Formula  Symmetry  Case  Functional  Remark  Result  experiment
RaGa2Sb2O7  R32  -  r2SCAN  -  computed spin-orbit-corrected direct band-gap energy 3.89 eV  -
Rb3NbO4  I-42m  +3% biaxial strain in the (100) plane  AM05  -  computed VBM–CBM gap 3.35 eV  -
CsInRuH6 (cesium indium ruthenium hydride)  P312  -  HSE06  doubtful  hole effective mass (harmonic mean over directions) 3.760 m0  -
LaPd2Sn intermetallic  R-3m  -  PBEsol  -  volume per atom 21.6 Å^3/atom  -
FrWCl7  P-1  -  r2SCAN  -  volume per atom 30.1 Å^3/atom  -
Ti3Co2Ir intermetallic  P4/mmm  -  r²SCAN+SOC  -  magnetization due to electron spin 0.35 T  -
Rb2TlCaBr5 (rubidium thallium calcium bromide)  P4/mmm  -  r²SCAN+rVV10  -  VB1–VB2 splitting 0.34 eV  -
hemimorphite (Zn4Si2O7(OH)2·H2O)  -  -  BLYP  -  isotropic modulus of rigidity 25.4 GPa; Young's modulus (isotropic average) 68.5 GPa; aggregate Poisson's ratio 0.348; elastic tensor component C11 104 GPa; elastic tensor component C12 73.2 GPa; elastic tensor component C13 45.9 GPa  shear modulus 27 GPa (hemimorphite, single crystal, 298 K, Voigt-Reuss-Hill average from single-crystal moduli, Brillouin spectroscopy), Poisson's ratio 0.345 (single crystal, Brillouin scattering)
clinokurchatovite (CaMgB2O5)  -  -  r2SCAN  -  CBM effective mass 0.53 m0  -
Ca6Bi2AsP  P21/c  Li on Ca's site, site 4e at 0.14 0.04 0.25  DD-RSH-CAM  further charges may be stable  acceptor ionization energy (0/1-) 0.23 eV; (0/1-) acceptor level below the conduction band 1.26 eV  -
C5N4  R3c  -  PBEsol+D3(BJ)  -  volume per atom 13.7 Å^3/atom  -
Ca2ScF7 (calcium scandium fluoride)  P2_1/c  -  r²SCAN shifted to the HSE06 gap  -  refractive index extrapolated to infinite wavelength 1.52; optical dielectric constant 2.30; index of refraction at 589 nm 1.52; Δn (long-wavelength limit) 0.006; Δn at 589 nm 0.006; Abbe's number 95  -
NaSrAg2Te4 (sodium strontium silver telluride)  I4mm  -  r²SCAN+rVV10  -  computed SOC-corrected band gap 0.00 eV  -
La4RuSe2S  P2/m  -  r²SCAN+rVV10  -  resistivity–mean free path product along the worst axis 36.6 ×10⁻¹⁶ Ω m²  -
C9H4N3OSTl  P2_1/c  -  r²SCAN+rVV10  -  electron density-of-states effective mass 4.2 m0; Nc at 300 K 2.1e+20 per cm³; energy difference between the first and second conduction bands 0.00 eV; valence-band hole effective mass 17 m0; hole DOS mass mdh 11 m0; Nv at 300 K 8.7e+20 per cm³  -
Ir4Co  R-3m  -  PBEsol  -  volume per atom 13.4 Å^3/atom  -
Er2Mn2O7  Fd-3m  -  r²SCAN+U  -  dNN(Mn–O) 1.91 Å; dNN(Er–O) 2.13 Å  -
Zr2VFe5B2 (zirconium vanadium iron boride)  P4/mbm  -  r2SCAN  -  density of electronic states at εF 0.75 per eV per atom  -
Y2O2(O2)  C2/m  p-type conduction  r²SCAN+SOC  -  Seebeck coefficient at 300 K and a carrier concentration of 1e+18 cm⁻³ 710 μV K⁻¹; Seebeck coefficient at 300 K and a carrier concentration of 1e+19 cm⁻³ 512 μV K⁻¹; Seebeck coefficient at 300 K and a carrier concentration of 1e+20 cm⁻³ 318 μV K⁻¹; Seebeck coefficient at 300 K and a carrier concentration of 1e+21 cm⁻³ 146 μV K⁻¹  -
Ca6Ag2Ga intermetallic  Fmmm  -  r2SCAN  -  number of 4d electrons per silver atom in filled states 9.9; centroid of the occupied Ag 4d PDOS (EF = 0) -4.97 eV; number of 4s electrons per gallium atom in filled states 1.7; centroid of the occupied Ga 4s PDOS (EF = 0) -5.74 eV; number of 4p electrons per gallium atom in filled states 3.6; centroid of the occupied Ga 4p PDOS (EF = 0) -1.17 eV  -
MgSb2Se4  C2/m  -  r²SCAN+SOC  The undoped crystal's own electrons and holes change the coefficient by 10 μV/K or more up to 10¹⁸ per cm³ at 900 K, and the second set's often at heavier doping and lower temperature too. Those values hang on the gap, and on giving electrons and holes the same relaxation time. r2SCAN usually makes a gap too narrow. HSE06 gives these bands a gap of 1.21 eV  electrical conductivity per relaxation time σ/τ of the undoped material in its most conductive direction at 600 K 0.00083 ×10¹⁸ per Ω m s; electrical conductivity per relaxation time σ/τ of the undoped material in its most conductive direction at 900 K 0.031 ×10¹⁸ per Ω m s; undoped electrical conductivity over relaxation time along the second principal axis at 600 K 0.00065 ×10¹⁸ per Ω m s; undoped electrical conductivity over relaxation time along the second principal axis at 900 K 0.022 ×10¹⁸ per Ω m s; undoped conductivity-to-relaxation-time ratio in the third most conductive principal direction at 600 K 0.00031 ×10¹⁸ per Ω m s; undoped conductivity-to-relaxation-time ratio in the third most conductive principal direction at 900 K 0.010 ×10¹⁸ per Ω m s  -
ZrO2 glass  -  Br replacing O (BrO), mean over sites  HSE06  this method missed its lab check; a learned potential made the glass; only 2 of 6 sites gave a value  Et − EV, vertical transition -1 → 0 3.87 eV; vertical charge transition level below the CBM, charge -1 to 0 1.38 eV  -
Ta3Rh5 intermetallic  Cmmm  -1.6% biaxial strain in the (001) plane  optB88-vdW  -  density of states N(E) averaged over approximately EF ± 0.2 eV 0.810 states/eV per atom  -
YAlO3 (001)/Au (111) interface  -  -  r²SCAN+rVV10  this method failed a lab check: a work of adhesion's change between two substrates  interfacial cleavage energy 0.870 J/m2; effective work of adhesion min(W_sep, 2γ_metal) 0.871 J/m2; wetting angle θ 107 °  -